DFT results

Formula; Symmetry; System; Method; Result; measured
orthorhombic Zn5Au2La; Immm; -; r²SCAN; "energy above hull (E_hull) 36 meV per atom; E_coh 2.68 eV atom⁻¹; density of states at the Fermi level 0.44 per eV per atom; γ_band 8.40 mJ/(mol K²); calculated density 9.56 g/cc; spin-orbit-corrected formation energy per atom -0.429 eV atom⁻¹"; -
hexagonal Na3P; P63/mmc; -; PBEsol; "lowest zone-center optical phonon frequency (negative if imaginary) 87.31 cm⁻¹; average linear CTE at 300 K 28.88 10⁻⁶/K; linear thermal expansivity normal to the c-axis at 300 K 34.00 10⁻⁶/K; c-axis coefficient of thermal expansion (CTE) at 300 K 18.64 10⁻⁶/K; heat-capacity-weighted average of the mode Grüneisen parameters at 300 K 1.343; C_p(300 K) 98.08 J/(mol K)"; -
La2MgN2; I4/mmm; -; r²SCAN; "energy above hull (E_hull) 66 meV per atom; E_coh 4.99 eV atom⁻¹; density of states at the Fermi level 0.34 per eV per atom; γ_band 4.00 mJ/(mol K²); calculated density 5.62 g/cc"; -
cubic Al12Mn; Im-3; biaxial ε_∥ = -1.5%, (001) plane; PBEsol+DMFT; Sommerfeld constant 7.83 mJ/(mol K²); -
monoclinic Hf4MgS8; C2/m; -; r²SCAN; "energy above hull (E_hull) 11 meV per atom; E_coh 5.67 eV atom⁻¹; density of states at the Fermi level 0.33 per eV per atom; γ_band 10.1 mJ/(mol K²); calculated density 5.93 g/cc; spin-orbit-corrected formation energy per atom -1.757 eV atom⁻¹"; -
tetragonal Rh3Y2Ca; P4/mmm; -; r²SCAN; "energy above hull (E_hull) 5 meV per atom; E_coh 5.16 eV atom⁻¹; density of states at the Fermi level 0.39 per eV per atom; γ_band 5.52 mJ/(mol K²); calculated density 7.32 g/cc"; -
eta′-Sn5Cu6; -; -; r²SCAN; "molar heat capacity at constant volume at 50 K 114 J/(mol K); molar heat capacity at constant volume at 100 K 208 J/(mol K); molar heat capacity at constant volume at 200 K 254 J/(mol K); molar heat capacity at constant volume at 298 K 265 J/(mol K); molar heat capacity at constant volume at 600 K 272 J/(mol K); molar heat capacity at constant volume at 1000 K 274 J/(mol K)"; heat capacity 278.9 J/(mol K) (polycrystal, 295 K, differential scanning calorimetry)
trigonal Al3Cu5Ru4; P3m1; -; PBEsol+DMFT; Sommerfeld constant 23.29 mJ/(mol K²); -
monoclinic CoSmC2; Cc; -; r²SCAN; "energy above hull (E_hull) 0.0 meV per atom; density of states at the Fermi level 0.16 per eV per atom; γ_band 1.52 mJ/(mol K²); calculated density 7.75 g/cc; M_tot (excl. 4f) 0.00 μB per formula unit"; -
tetragonal LaCrO4 (lanthanum chromate(V)); I4_1/a; -; PBEsol+DMFT; Sommerfeld constant 35.472 mJ/(mol K²); -
trigonal Ga2CuPd2Mg; P-3m1; -; r²SCAN; "energy above hull (E_hull) 38 meV per atom; E_coh 3.74 eV atom⁻¹; density of states at the Fermi level 0.28 per eV per atom; γ_band 3.96 mJ/(mol K²); calculated density 8.38 g/cc"; -
rhombohedral Ti2Te3; R-3; biaxial ε_∥ = -1.5%, (10-10) plane; PBEsol+DMFT; Sommerfeld constant 12.745 mJ/(mol K²); -
Nb4NiP; P4/mcc; -; r²SCAN; "molar heat capacity at constant volume at 50 K 26.4 J/(mol K); molar heat capacity at constant volume at 100 K 79.2 J/(mol K); molar heat capacity at constant volume at 200 K 123.6 J/(mol K); molar heat capacity at constant volume at 298 K 136.8 J/(mol K); molar heat capacity at constant volume at 600 K 146.4 J/(mol K); molar heat capacity at constant volume at 1000 K 148.2 J/(mol K)"; -
monoclinic Ga2Zn7Ag3; P2/m; -; r²SCAN; "energy above hull (E_hull) 97 meV per atom; E_coh 1.99 eV atom⁻¹; density of states at the Fermi level 0.24 per eV per atom; γ_band 6.7 mJ/(mol K²); calculated density 7.95 g/cc"; -
monoclinic Cu3Cr4Sc2C3; C2/c; -; r²SCAN; "energy above hull (E_hull) 65 meV per atom; E_coh 4.90 eV atom⁻¹; density of states at the Fermi level 0.44 per eV per atom; γ_band 12.4 mJ/(mol K²); calculated density 6.07 g/cc"; -
ScAu5Zn4; P4/mmm; -; r²SCAN; "energy above hull (E_hull) 46 meV per atom; E_coh 3.07 eV atom⁻¹; density of states at the Fermi level 0.30 per eV per atom; γ_band 7.0 mJ/(mol K²); calculated density 13.13 g/cc; spin-orbit-corrected formation energy per atom -0.379 eV atom⁻¹"; -